First-principles data

We ran r2SCAN meta-GGA on BaBi2Mo4O16 (C2/c, no. 15) and found that its hull distance is 0.0 meV/atom, its cohesive energy (E_coh) is 5.38 eV atom⁻¹, its mass density is 5.93 g cm⁻³ and its ΔEf with SOC is -2.094 eV atom⁻¹. When LaY2Rh9 (R-3m) is calculated with r2SCAN meta-GGA, the unscreened Drude ħω_p is 3.78 eV, the unscreened plasma energy (minimum over polarisation directions) is 3.30 eV, the lowest plasmon excitation energy is 10.03 eV, the plasmonic figure of merit −ε′/ε″ at 633 nm is 0.45, the percentage of solar radiation absorbed by an opaque slab is 32 % and the light transmittance τv of a 10 nm layer is 18 %. When P2Pd (Pa-3, no. 205) is calculated with DFT (PBEsol), the incompressibility is 162 GPa. When monoclinic NiTi (-2% uniaxial strain along [100]) is calculated with DFT-LDA, the density of states within about 0.2 eV of the Fermi energy is 0.777 states/eV per atom, the average Fermi velocity is 1.969 10⁵ m/s, the strain energy Es is 1.761 meV/atom and the σ (uniaxial, tension positive) is -1.939 GPa. We ran r2SCAN meta-GGA on the (211) surface of CuMg2InS4 (I-42m) and found that its surface energy per unit area is 0.7 J/m². When Au3CrPd12 (P4/mmm, no. 123) is calculated with r2SCAN meta-GGA, the DOS at EF is 1.32 per eV per atom. We ran r²SCAN+rVV10 on IrLa4RhTe2 (P2/m, no. 10) and found that its principal EFG component Vzz at the Rh site is -3.66 ×10²¹ V/m² and its asymmetry parameter η of the Rh EFG tensor is 0.08. When CoCsCuF6 (C2/c, no. 15) is calculated with r2SCAN meta-GGA, the incompressibility is 55 GPa. When Cu2Gd3Ge4 (C2/m, no. 12) is calculated with r2SCAN meta-GGA, the principal EFG component Vzz at the Cu site is 3.08 ×10²¹ V/m², the asymmetry parameter η of the Cu EFG tensor is 0.57, the Cu quadrupolar coupling constant CQ (absolute value) is 16.4 MHz and the highest nuclear quadrupole resonance frequency of copper is 8.62 MHz. We ran HSE03 on a (101)-oriented surface of La2Sb (P4/nmm, no. 129) (8.2 Å film) and found that its density of states within about 0.2 eV of the Fermi energy is 0.998 states/eV per atom. We ran r2SCAN meta-GGA on AuCuSb2 (Amm2, no. 38) and found that its real part of the relative permittivity at 633 nm is -4.7 and its imaginary dielectric function ε2(633 nm) is 16. When Ce3NpRb4S8 (R-3m, no. 166) is calculated with r²SCAN+rVV10, the Np–S nearest-neighbor distance is 2.84 Å, the Ce–S nearest-neighbor distance is 2.87 Å and the Rb–S nearest-neighbor distance is 3.34 Å. When a (001)-oriented surface of Cu2NiSn4 (C2/m, no. 12) (5.1 Å film) is calculated with HSE12 (remark: doubtful: it includes the strain energy of another functional's geometry), the surface energy per unit area is 0.7 J/m². When Gd3NSe3 (Pnma) is calculated with r2SCAN meta-GGA, the calculated smallest direct gap is 1.45 eV. We ran DFT-LDA on wurtzite SeZn and found that its E_f is -0.7 eV atom⁻¹. In experiments on SeZn (F-43m), the formation enthalpy is -164 kJ/mol (experimental value from handbooks). We ran r²SCAN+rVV10 with HSE06 band edges on hexagonal AlN(0001)A covered by hexagonal Nd(0001), fit 2 (remark: this method failed a lab check: a barrier's change between two metals on one substrate; 4f levels left out) and found that its electron Schottky barrier is 3.00 eV and its hole Schottky barrier is 2.64 eV.